DFT results

crystal & symmetry & functional & bulk modulus [GPa] & experiment \\
\hline
CaRbSbBr6 & P312 & DFT-PBEsol & 11 & - \\
Pt2YSc & Amm2 & PET-MAD-S 1.6 (machine-learned potential) & 111 & - \\
Ga2Si2O7 & C2/c & DFT-r2SCAN & 129 & - \\
UScS3 & Cmcm & DFT-r2SCAN & 84 & - \\
Mg2Pt3O8 & R-3m & DFT-r2SCAN & 133 & - \\
Sc4FeCu3 & Pmmm & MACE-MPA-0 (machine-learned potential) & 86 & - \\
In2MgLa2 & C2/m & DFT-r2SCAN & 48 & - \\
V6O13 & C2/m & r2SCAN+U & 177 & - \\
Al3TcZr2 & P6_3/mmc & DFT-r2SCAN & 143 & - \\
C14 Os2Ce & P6_3/mmc & DFT-r2SCAN & 218 & - \\
Ti2CoRh2CuAl2 & P-4m2 & DFT-r2SCAN & 184 & - \\
Sc3ZnN & Pm-3m & DFT-r2SCAN & 114 & - \\
PdRuLaGe2 & I-4m2 & DFT-r2SCAN & 120 & - \\
WGaO4F & P4/nmm & PET-OMat-S (machine-learned potential) & 78 & - \\
CuYS2 & I-42d & DFT-r2SCAN & 65 & - \\
BaSi2P2 & P4_2mc & DFT-r2SCAN & 62 & - \\
CdBaSr2 & P4mm & DFT-PBEsol & 16 & - \\
ordered MoSe1.5S0.5 & P-6m2 & r2SCAN+rVV10 & 52 & - \\
Ba2SeS & I41/amd & r2SCAN+rVV10 & 44 & - \\
Rb6TeSF2 & Fm-3m & DFT-HSE06 & 19 & - \\
σ-OsW2 & - & DFT-r2SCAN & 352 & - \\
Sb4Te2Se & R-3m & r2SCAN+rVV10 & 33 & - \\
ilmenite-type CaPbO3 & R-3 & r2SCAN+rVV10 & 121 & - \\
CdI2-type HfTe2 & - & DFT (LDA) & 40 & - \\
CuRuNiSi & F-43m & DFT-r2SCAN & 240 & - \\
La6Zn4AlIn & I4/mmm & DFT-PBEsol & 53 & - \\
C14H6Ag2N2NiO10 & P-1 & r2SCAN+rVV10 & 29 & - \\
α-Mg3Bi2 & P-3m1 & PET-MAD, Reuss's bound at 300 K, on a structure that the potential relaxed and DFT didn't & 38 & bulk modulus 37 GPa (trigonal CaAl2Si2-type, 300 K, equation of state fit to powder XRD) \\
Pd2SbTe & P-6m2 & DFT-r2SCAN & 109 & - \\
Magnéli phase V4O7 & - & DFT-r2SCAN & 215 & - \\
Y4Pd2Zn & R-3m & DFT-r2SCAN & 70 & - \\
Mn2Hf & P6_3/mmc & DFT-r2SCAN & 85 & - \\